Calculated properties

VTi2SiC4 (No. 156)
functional: PET-OMat-S (machine-learned potential)
average volume per atom: 12 Å³ per atom

quadruple perovskite SrCu3Sn4O12, Sn 3d5/2 XPS peak
functional: DFT-HSE06
binding energy with respect to the top of the valence band: 481.26 eV

cobalt tin antimonide CoSnSb (No. 31)
functional: DFT-HSE06
magnitude of the largest Co magnetic moment within atomic spheres: 1.34 μ_B

MgNi11 intermetallic (No. 12)
functional: DFT-r2SCAN
3d-projected electron count per Ni site in the occupied bands: 8.8
occupied Ni 3d band center relative to the Fermi level: -2.23 eV

tolovkite (IrSbS) (No. 198), (1 0 0) surface, outermost layer SbS, subsurface Ir, from the bulk band edges
functional: DFT-HSE06
VBM depth below vacuum: 5.9 eV

bismuth oxide Bi4O7 (No. 2), under biaxial strain of +2% in the (001) plane
functional: BLYP
computed smallest valence-to-conduction band gap at the same k-point: 1.470 eV
experiment: unstrained Bi4O7 (P-1): band gap = 1.82 eV (powder, UV-vis diffuse reflectance)

BaInGeF (No. 129)
functional: r2SCAN+rVV10
total magnetic moment per atom: 0.0 μB per atom

calcium zirconium oxide Ca2ZrO4 (No. 55), (0 1 0) surface, thickness t = 4.9 Å
functional: DFT-HSE06
computed band gap Eg: 4.5 eV

Bi2TeO6 (No. 14)
functional: GW (G₀W₀@r2SCAN)
computed band gap Eg: 5.5 eV

aluminum antimonide AlSb
functional: BLYP
remark: of the electrons alone, at long wavelengths
refractive index (RI): 3.51
Δn: 0.000
experiment: refractive index = 3.4 (zincblende, 300 K)

Sr2CdAs2 (Cmc21)
functional: r2SCAN+rVV10 and r2SCAN
wavenumber ν̃ of the most intense IR line: 146 cm-1
IR intensity of the most intense mode: 268 km/mol
sum of infrared (IR) band intensities: 1186 km/mol
largest ωLO among the polar modes: 213 cm-1

lanthanum nickel arsenide La5Ni2As (No. 19)
functional: DFT-r2SCAN
average volume per atom: 27 Å³ per atom

Ca2FeAl2HSi4BO16 (No. 2)
functional: r2SCAN+U
spontaneous magnetization: 0.16 T

C4H2N2NiO5S (No. 4)
functional: r2SCAN+rVV10
computed band gap Eg: 2.4 eV

amorphous AlN, N vacancy
functional: DFT-HSE06
remark: this method missed its lab check in oxides; a learned potential made the glass
SD of vertical charge transition level from E_VBM across defect sites (q: +3 → +2): 0.54 eV
SD of vertical charge transition level from E_VBM across defect sites (q: +2 → +1): 0.51 eV
SD of vertical charge transition level from E_VBM across defect sites (q: 0 → +1): 0.44 eV

Ir8Li3ZnGe4 (I4/mmm)
functional: DFT-HSE06
computed band gap Eg: 0.0 eV